DFT results

DFT (r2SCAN) predicts that Cr1 Ir1 Pt2 [P4/mmm] has a maximum magnetic moment on an individual atom of 2.86 μ_B, a saturation magnetization of 0.51 T, a magnitude of the spin polarization at the Fermi level of 54 % and an energy of the lowest non-ferromagnetic order relative to the ferromagnetic state of 66.6 meV per magnetic atom.
DFT (r2SCAN) gives Li3 O1 [Pm-3m] a maximum magnetic moment on an individual atom of 0.14 μ_B, a saturation magnetization of 0.18 T and a magnitude of the spin polarization at the Fermi level of 34 %.
r²SCAN+U+rVV10 predicts that Co1 F7 Ni1 Sc1 [Pna2_1] has a maximum magnetic moment on an individual atom of 2.64 μ_B, a saturation magnetization of 0.00 T and an energy of the lowest non-ferromagnetic order relative to the ferromagnetic state of -9 meV per magnetic atom.
Experimentally, Fe2 N1 (Pbcn) has an ordered moment of 0.06 μB (for Fe, average moment per Fe). Experimentally, Fe2 N1 (ζ, Pbcn) has a saturation moment per atom of 0.033 μB (0 K). DFT (r2SCAN) predicts that Fe2 N1 [P-1] has a maximum magnetic moment on an individual atom of 2.90 μ_B, a saturation magnetization of 1.19 T, a magnitude of the spin polarization at the Fermi level of 33 % and an energy of the lowest non-ferromagnetic order relative to the ferromagnetic state of -45.8 meV per magnetic atom.
r²SCAN+U+rVV10 predicts that Cu1 Li1 O2 [Fd-3m] has a maximum magnetic moment on an individual atom of 0.99 μ_B, a saturation magnetization of 0.69 T and an energy of the lowest non-ferromagnetic order relative to the ferromagnetic state of 22 meV per magnetic atom.
DFT (r2SCAN) predicts that Mn4FeGa3 [P-31m] (remark: the magnetic order is undecided) has a maximum magnetic moment on an individual atom of 3.62 μ_B, a saturation magnetization of 1.63 T, a magnitude of the spin polarization at the Fermi level of 53 % and an energy of the lowest non-ferromagnetic order relative to the ferromagnetic state of 1 meV per magnetic atom.
DFT (r2SCAN) gives Cr3VS8 [P63/mmc] a maximum magnetic moment on an individual atom of 1.82 μ_B and a saturation magnetization of 0.00 T.
DFT (r2SCAN) predicts that Co2 Cu1 Ge2 [P-6m2] has a maximum magnetic moment on an individual atom of 1.41 μ_B, a saturation magnetization of 0.00 T, a magnitude of the spin polarization at the Fermi level of 0.00 % and an energy of the lowest non-ferromagnetic order relative to the ferromagnetic state of -21 meV per magnetic atom.
Experimentally, FeNi (alloy, Fm-3m) has an ordered moment of 2.6 μB (for Fe, neutron diffuse scattering). Experimentally, FeNi (Fm-3m) has a saturation magnetisation of 1.596 T (298 K). DFT (r2SCAN) predicts that tetrataenite (FeNi) has a maximum magnetic moment on an individual atom of 2.95 μ_B, a saturation magnetization of 1.84 T, a magnitude of the spin polarization at the Fermi level of 55 % and an energy of the lowest non-ferromagnetic order relative to the ferromagnetic state of 136 meV per magnetic atom.
DFT (r2SCAN) gives Ga4 Mn3 Ni9 [P4/mmm] a maximum magnetic moment on an individual atom of 3.62 μ_B, a saturation magnetization of 0.95 T, a magnitude of the spin polarization at the Fermi level of 0.00 % and an energy of the lowest non-ferromagnetic order relative to the ferromagnetic state of 24 meV per magnetic atom.
r²SCAN+U gives Cu1 Fe1 Mg1 O3 [Cc] a maximum magnetic moment on an individual atom of 3.69 μ_B and a saturation magnetization of 0.00 T.
DFT (r2SCAN) gives FeCo5Ga6 [Immm] a maximum magnetic moment on an individual atom of 1.65 μ_B, a saturation magnetization of 0.00 T and a magnitude of the spin polarization at the Fermi level of 0.00 %.
DFT (r2SCAN) predicts that Fe1 Pt1 Zr4 [I422] has a maximum magnetic moment on an individual atom of 2.56 μ_B, a saturation magnetization of 0.22 T, a magnitude of the spin polarization at the Fermi level of 22 % and an energy of the lowest non-ferromagnetic order relative to the ferromagnetic state of 12 meV per magnetic atom.
DFT (r2SCAN) predicts that Tl2 Zr1 [P4/mmm] has a maximum magnetic moment on an individual atom of 0.32 μ_B, a saturation magnetization of 0.00 T, a magnitude of the spin polarization at the Fermi level of 0.00 % and an energy of the lowest non-ferromagnetic order relative to the ferromagnetic state of -9 meV per magnetic atom.
r²SCAN+U gives Mn1 Ni2 O4 [Imma] a maximum magnetic moment on an individual atom of 2.96 μ_B, a saturation magnetization of 1.20 T, a magnitude of the spin polarization at the Fermi level of 100 % and an energy of the lowest non-ferromagnetic order relative to the ferromagnetic state of 4 meV per magnetic atom.
Experimentally, NaGdGeO4 (Pnma) has a saturation moment per atom of 1.01 μB (polycrystal, in a saturating field, 0.4 K, saturation magnetisation in fields up to 7 T). DFT (r2SCAN) predicts that olivine-type NaGdGeO4 (remark: the magnetic order is undecided) has a maximum magnetic moment on an individual atom of 6.85 μ_B, a saturation magnetization of 0.00 T and an energy of the lowest non-ferromagnetic order relative to the ferromagnetic state of 0.0 meV per magnetic atom.